DFT results

When tetragonal CrHf2Rh (P4/mmm) is calculated with r2SCAN meta-GGA, the μ_0M is 0.18 T and the DOS spin polarization at E_F is -49 %.

We ran r2SCAN meta-GGA on monoclinic Au6GaSb2 (C2/m) and found that its perceptual lightness L* is 87, its CIELAB a* (+ red, − green) is 0.00, its yellowness (b*) is 3 and its C*_ab is 3.

When orthorhombic LaMgTe2 (Amm2) is calculated with r2SCAN+rVV10, the d(log moment)/d(log volume) is 1.37 and the inverse volume compressibility is 43.0 GPa.

We ran HSE06 hybrid DFT on the (010) orthorhombic BiCa2Na3O6 surface (Fddd) (O-terminated, with Na3Ca2BiO4 beneath, from the bulk band edges) and found that its valence band maximum below the vacuum level is 5.93 eV.

When the point defect C_P in orthorhombic CaP2SrZn (Cmc21) (site 4a at 0 0.17 0.73, in the growth that favours it most) is calculated with r2SCAN with HSE06 band edges (remark: further charges may be stable), the ΔE_f(q = 0) with the Fermi energy at the VBM is 2.83 eV and the ΔE_f(q = -1) with the Fermi energy at the VBM is 2.99 eV.

When La2Rh3CuP4 (P-4m2) is calculated with r2SCAN meta-GGA, the La 5d contribution to N(E_F) in states per eV per La atom is 0.44, the La 4f contribution to N(E_F) in states per eV per La atom is 0.090, the Rh 4d contribution to N(E_F) in states per eV per Rh atom is 0.48, the Cu 3d contribution to N(E_F) in states per eV per Cu atom is 0.14 and the P 3p contribution to N(E_F) in states per eV per P atom is 0.29.

We ran r2SCAN meta-GGA on rhombohedral Ni3Sc2Si (R-3m) and found that its hyperbolic bandwidth is 0.00 eV and its average interband dielectric loss factor ε″ over the 800–2500 nm band is 40.

We ran r2SCAN meta-GGA on the (100) tetragonal BiMnO6Sn surface (P42nm) (O-terminated, with 2 O, BiMnSn, 2 O, O, O, 2 O, BiMnSn and 2 O beneath) and found that its γ_surf is 0.96 J m-2.

When trigonal HfRh9V2 (P-3m1) is calculated with SevenNet-0 (machine-learned potential), the atomic volume is 14.4 Å³/atom.

When the point defect Se_B in monoclinic BSe3Tl3 (P21/m) (in the growth that favours it most) is calculated with r2SCAN+rVV10 with HSE06 band edges, the ΔE_f(q = +1) with the Fermi energy at the VBM is 0.68 eV, the ΔE_f(q = 0) with the Fermi energy at the VBM is 1.27 eV and the ΔE_f(q = -1) with the Fermi energy at the VBM is 1.53 eV.

We ran r2SCAN meta-GGA on La2YMg (P4mm) and found that its max. atomic-sphere spin moment m_s is 0.28 μB.

We ran r2SCAN meta-GGA on tetragonal Ge3Ir4TaY2 (P-4m2) and found that its interband imaginary permittivity ε″ at 0.5 eV is 58, its interband imaginary permittivity ε″ at 0.75 eV is 27, its interband imaginary permittivity ε″ at 1 eV is 23, its interband imaginary permittivity ε″ at 1.25 eV is 17, its interband imaginary permittivity ε″ at 1.5 eV is 15 and its interband imaginary permittivity ε″ at 2 eV is 14.

When SrRuP (P4/nmm) (-2.4% biaxial strain in the (001) plane) is calculated with SevenNet-0 (machine-learned potential) (remark: without LO-TO splitting), the highest Γ-point phonon frequency is 355 cm-1.

We ran rev-vdW-DF2 on trigonal Se (P3121) (+2.25% shear strain between [11-20] and [0001]) (remark: doubtful) and found that its calculated E_g^dir is 0.473 eV. As measured, unstrained Se (P3221) has a smallest direct gap of 1.95 eV (at an unstated temperature).

We ran r2SCAN+rVV10 on monoclinic Cl5Cs (C2/m) and found that its energy above the ground-state hull is 0.0 meV atom⁻¹, its cohesive energy (E_coh) is 2.19 eV per atom and its ρ_calc is 2.86 g/cm³.

We ran r2SCAN with HSE06 band edges on an Ag3In/GaN (0001) stack (remark: this method failed its lab check) and found that its Φ_Bn is 0.62 eV and its Φ_Bp is 2.54 eV.

When Ba2Eu2Cu2Ti2O11 (P4/mmm) is calculated with r2SCAN+U, the Ba 5p orbital occupancy per atom is 5.9, the centre of gravity of the occupied Ba 5p states with respect to the Fermi energy is -11.00 eV, the Eu 5d orbital occupancy per atom is 1.1, the centre of gravity of the occupied Eu 5d states with respect to the Fermi energy is -3.15 eV, the Eu 4f orbital occupancy per atom is 6.3 and the centre of gravity of the occupied Eu 4f states with respect to the Fermi energy is -0.96 eV.

When tetragonal BGaNa2S4 (I-4) is calculated with r2SCAN meta-GGA, the energy above the ground-state hull is 43 meV atom⁻¹, the cohesive energy (E_coh) is 3.86 eV per atom and the ρ_calc is 2.69 g/cm³.

We ran r2SCAN meta-GGA on orthorhombic In4IrRhY2 (Amm2) and found that its optical dielectric constant (real part, 633 nm) is 0.77 and its ε_2 at 633 nm is 17.

When trigonal CuScSe2 (P-3m1) is calculated with DFT-LDA (remark: doubtful: the gap is so narrow that the bands may be crossed or inverted), the calculated band gap is 0.08 eV.

We ran DFT-LDA on tetragonal InIr2Sc (P4/mmm) and found that its ΔE_f is -0.69 eV per atom.

When tetragonal Hf2Ir3Mg (P4/mmm) is calculated with HSE06 hybrid DFT, the atomic volume is 16.6 Å³/atom.

When Sc3Pt2Zn (P-3m1) is calculated with r2SCAN meta-GGA, the ΔE_f is -1.04 eV per atom.

We ran r2SCAN meta-GGA on cubic Al5Co24 (I-43m) and found that its average vacancy-set energy is 1.16 eV.

We ran r2SCAN+rVV10 on monoclinic Cs2O2Se2U (C2/m) (at 300 K) and found that its 50% quantile of the κ_L-weighted phonon frequency distribution for a 100 nm grain size is 41 cm-1 and its 90% quantile of the κ_L-weighted phonon frequency distribution for a 100 nm grain size is 161 cm-1.

We ran GGA-PBEsol on trigonal Ba3Fe2RuSe9 (P-3m1) and found that its DOS within ~0.4 eV of E_F is 0.978 states/eV per atom, its spin polarization around the Fermi energy is -29.91 % and its maximum spin magnetic moment on a single atom is 2.775 μB.

When AlF3 (10-11) (R-3c)/ZnSnF6 (01-12) (R-3) is calculated with r2SCAN+rVV10, the W_sep is 0.932 J m-2, the minimum distance across the interface d_min is 1.73 Å and the interface dipole potential step ΔV is 1.47 eV.

We ran r2SCAN meta-GGA on monoclinic ordered PdNiSn0.5Ge0.5 (C2/m) and found that its ΔE_f is -0.34 eV per atom.

We ran r2SCAN meta-GGA on Ti2Fe3Pt4 (C2/m) and found that its ω_p is 3.37 eV, its rms Fermi velocity ⟨v_F²⟩^(1/2) is 3.24 ×10⁵ m/s, its resistivity–mean free path product (ρλ) is 15.6 ×10⁻¹⁶ Ω m², its lowest free-carrier plasma energy is 2.95 eV, its maximum plasma energy ħω_p is 3.68 eV and its ρλ along the most favorable axis is 12.7 ×10⁻¹⁶ Ω m².

When glassy Ir0.39Ti0.33Zr0.28 is calculated with r2SCAN meta-GGA (remark: a learned potential made the glass; not converged), the Seebeck coefficient (300 K) is 3.8 μV K⁻¹.

When holes in the valence band of rhombohedral Ag3S8TiY3 (R-3m) is calculated with r2SCAN+SOC (remark: The undoped crystal's own electrons and holes change the coefficient by 10 μV/K or more up to 10¹⁹ per cm³ at 900 K, and the second set's often at heavier doping and lower temperature too. Those values hang on the gap, and on giving electrons and holes the same relaxation time. r2SCAN usually makes a gap too narrow. HSE06 gives these bands a gap of 1.70 eV), the max. power factor/τ (T = 300 K) is 21 ×10¹⁰ W/(m K² s), the max. power factor/τ (T = 600 K) is 44 ×10¹⁰ W/(m K² s) and the max. power factor/τ (T = 900 K) is 69 ×10¹⁰ W/(m K² s).

We ran r2SCAN meta-GGA on hexagonal Ge2Mg3Ru3Si (P-62m) and found that its ω_p is 2.91 eV, its rms Fermi velocity ⟨v_F²⟩^(1/2) is 3.47 ×10⁵ m/s, its resistivity–mean free path product (ρλ) is 21.6 ×10⁻¹⁶ Ω m², its lowest free-carrier plasma energy is 2.14 eV, its maximum plasma energy ħω_p is 4.03 eV and its ρλ along the most favorable axis is 11.2 ×10⁻¹⁶ Ω m².